Simulation summary

compound; space group; case; method; remark; result; measured
Ba2Au5Ge; Imm2; -; DFT-r2SCAN; -; "real permittivity ε′ at 633 nm 0.00; ε2 at 633 nm 12"; -
barium hexafluorohafnate; Cmme; S substitutional on F, site 8m at 0 0.07 0.16; r²SCAN with HSE06 band edges; further charges may be stable; "ZPL energy for electron capture by the 0 charge state 4.91 eV; relaxation energy for electron capture in charge state 0 1.65 eV; mean phonon energy of the q → q − 1 electron-capture transition with q = 0 39 meV; lower-bound estimate of the Huang–Rhys parameter S for electron trapping in charge state 0 42.0; photoluminescence peak energy for radiative recombination of a conduction-band electron with the defect in charge state 0 3.26 eV"; -
tricopper arsenide; Pm-3m; -; DFT-r2SCAN; -; "reflectance at 450 nm 51 %; reflectance at 550 nm 42 %; reflectance at 633 nm 52 %; reflectance at 650 nm 54 %"; -
Ti3NbAl3; P63/m; -; DFT-r2SCAN; -; "reflectance at 450 nm 57 %; reflectance at 550 nm 53 %; reflectance at 633 nm 57 %; reflectance at 650 nm 58 %"; -
Hf6Ni16Si7; Fm-3m; -; DFT-r2SCAN; metallic, and in good metals electrons carry most of the heat; "K/G 1.84; longitudinal speed of sound 6.05 km/s; shear sound velocity 3.40 km/s; average elastic wave velocity vm 3.78 km/s; Debye temperature 485 K; minimal lattice thermal conductivity (k_min) 1.3 W/m·K"; -
AgVF5; C2/c; -; r²SCAN+U; -; "energy above the ground-state hull 0.0 meV per atom; D_calc 4.16 g/cm3"; -
rock-salt ScS; Fm-3m; -; DFT-r2SCAN; -; resistivity ρ at 300 K 33 micro-ohm cm; resistivity 20 μΩ cm (300 K)
Ti5Co6In; Cmmm; -; r²SCAN + SOC; -; "MCA constant 0.025 MJ/m³; MAE 0.0043 meV per magnetic atom; anisotropy field 0.18 T; magnetic hardness parameter κ 0.50; upper bound on (BH)_max 25 kJ/m³; net spin magnetization 0.36 T"; -
Zr2Sn; I4/mcm; -; DFT-HSE06; -; "single-crystal elastic constant C33 229.3 GPa; single-crystal elastic constant C44 90.28 GPa; Poisson's ratio (Hill) 0.234; vL (polycrystal) 5.365 km/s; polycrystalline shear wave velocity 3.163 km/s; ΘD (elastic) 368.5 K"; -
manganese phosphorus trisulfide; C2/m; -; revPBE+D3; D3 may have made this false; "a 5.909 angstrom; unit cell dimension b 10.262 angstrom; lattice parameter c 6.453 angstrom; beta 107.51 degrees"; a = 6.077, b = 10.524, c = 6.796 Å (on the paper's own axes)
AgNa2LaI6; R3; on the lattice of KNa2LaI6; DFT-PBEsol; -; "lowest ω_opt(Γ) (< 0 if imaginary) 20.26 cm-1; direction-averaged optical dielectric constant 3.830; orientationally averaged refractive index in the long-wavelength limit 1.957; extraordinary minus ordinary refractive index -0.151"; -
diamond cubic Si; Fd-3m; Au on Si's site next to B on Si's site; DFT-HSE06; -; "binding energy of the complex (Fermi level at the valence band maximum, energy cost of separating the pair) 0.56 eV; binding energy of the complex (Fermi level in the middle of the gap, energy cost of separating the pair) -0.07 eV; binding energy of the complex (Fermi level at the conduction band minimum, energy cost of separating the pair) -0.52 eV; binding energy of the complex (neutral pair from neutral constituents, energy cost of separating the pair) 0.49 eV"; -
4H-SiC–Hf0.9Sc0.1O1.95 interface; -; -; DFT-r2SCAN; a learned potential made the glass; "ρ (insulator) 8.464 g/cm3; high-frequency dielectric constant of the insulator 4.087"; -
(010)-oriented Ru3CuAl8 surface; Immm; 12.5 Å film; DFT-r2SCAN; -; "average nearest-neighbor distance 2.548 angstrom; slab thickness d between the centres of the outermost atoms 10.99 angstrom; minimum interatomic distance 2.489 angstrom"; -
YAsO3; R3m; -; DFT-r2SCAN; -; highest polar longitudinal optical phonon frequency 749 cm-1; -
C11H15N3O5; P-1; -; r²SCAN+rVV10; -; "effective mass of electrons along the crystallographic a axis 1.6 m_0; electron effective mass m* along a direction tilted 12° from the reciprocal axis b* 38 m_0"; -